Calculated properties

## trigonal Pd₃ZrSSe₄ (P3m1, no. 156)
rev-vdW-DF2 results
average volume per atom: 19.4 Å³/atom

## monoclinic KTlRe₂O₈ (P2₁, no. 4)
r2SCAN meta-GGA results
average volume per atom: 18.5 Å³/atom

## In2Al3PAs4 (Imm2), +3% biaxial strain in the (001) plane
MACE-MPA-0+D3(BJ) (machine-learned potential) results
average volume per atom: 24.8 Å³/atom

## orthorhombic ordered Zr₀.₅Ti₀.₅Ni₃ (Cmmm, no. 65)
DFT-LDA results
average volume per atom: 11.6 Å³/atom

## tetragonal NaPb₂GaO₄ (I4̄2m, no. 121)
HSE06 hybrid DFT results
average volume per atom: 17.6 Å³/atom

## La11Ru12C18 (I-43m)
r2SCAN meta-GGA results
average volume per atom: 16.1 Å³/atom

## C3S2 (Cmce)
HSE06+D3 results
average volume per atom: 23.4 Å³/atom

## TiCu2Pd (P4/mmm)
r2SCAN+rVV10 results
average volume per atom: 13.6 Å³/atom

## Ag3VO4 (R3c)
r2SCAN meta-GGA results
average volume per atom: 14.3 Å³/atom
measured: Ag3VO4 (C2/c): volume 14.58 Å³/atom (100 K, diffraction)

## cubic ZnPd₂Cu (Fm3̄m, no. 225), +1.6% isotropic strain within the (110) plane
r2SCAN+SOC results
average volume per atom: 13.8 Å³/atom

## tetragonal CsAuBr₃ perovskite
RPBE results
average volume per atom: 44.5 Å³/atom

## GaAlBP3 (P3m1), at 16 GPa
DFT (PBEsol) results
average volume per atom: 15.2 Å³/atom

## Ca2CeF8 (C2/m)
r2SCAN meta-GGA results
average volume per atom: 12.5 Å³/atom

## In2GaAlP4 (Cm), -1.2% biaxial strain in the (100) plane
GFN1-xTB (tight binding) results
average volume per atom: 23.5 Å³/atom

## orthorhombic Nb₃Ru (Cmcm, no. 63)
PET-OMAD-S (machine-learned potential) results
average volume per atom: 16.4 Å³/atom

## Mn6GaGe (P4/mmm), -1% biaxial strain in the (100) plane
PET-OMat-S (machine-learned potential) results
average volume per atom: 12.1 Å³/atom

## hexagonal Cu₃Si (P6₃/mmc, no. 194)
r2SCAN meta-GGA results
average volume per atom: 11.6 Å³/atom

## orthorhombic CuAu₅In₂ (Pmm2, no. 25)
MACE-MPA-0 (machine-learned potential) results
average volume per atom: 18.3 Å³/atom

## La4Ti3O12 (R-3)
DFT (PBEsol) results
average volume per atom: 12.1 Å³/atom
measured: volume 12.33 Å³/atom (diffraction)

## orthorhombic Co₃Pt (Pmm2, no. 25)
r2SCAN meta-GGA results
average volume per atom: 12.1 Å³/atom

## Sr2ScIrO6 (C2/m)
r2SCAN meta-GGA results
average volume per atom: 12.7 Å³/atom

## CaCu6Ge2 (P4/mmm)
r2SCAN meta-GGA results
average volume per atom: 14.7 Å³/atom

## orthorhombic TiNi₃ (Pmmn, no. 59)
r2SCAN meta-GGA results
average volume per atom: 11.5 Å³/atom
measured: TiNi3 (P63/mmc): volume 11.67 Å³/atom (diffraction)

## tetragonal InGa₂BSb₄ (P4̄m2, no. 115)
DFT (PBEsol) results
average volume per atom: 27.0 Å³/atom

## hexagonal YZnGe (P6₃/mmc, no. 194)
r2SCAN meta-GGA results
average volume per atom: 20.1 Å³/atom

## In2Al2SbAs3 (P-4m2), +0.75% uniaxial strain along [001]
r2SCAN meta-GGA results
average volume per atom: 27.1 Å³/atom

## hexagonal ordered W₀.₅Mo₀.₅Se₀.₅S₁.₅ (P6̄m2, no. 187)
r2SCAN+rVV10 results
average volume per atom: 18.7 Å³/atom

## hexagonal ZrRuSi (P6̄2m, no. 189)
DFT (PBEsol) results
average volume per atom: 15.6 Å³/atom
measured: volume 15.78 Å³/atom (diffraction)

## Sc2Ge5 (Imma)
r2SCAN meta-GGA results
average volume per atom: 20.7 Å³/atom

## orthorhombic RbGdZnSe₃ (Cmcm, no. 63)
r2SCAN+rVV10 results
average volume per atom: 28.4 Å³/atom

## triclinic Hg₂(H₄TeO₆)(H₆TeO₆)·2H₂O (P1̄, no. 2)
r2SCAN+rVV10 results
average volume per atom: 10.2 Å³/atom

## orthorhombic Ga₂AlN₂P (Imm2, no. 44), +1.5% isotropic strain within the (100) plane
DFT (PBEsol) results
average volume per atom: 14.0 Å³/atom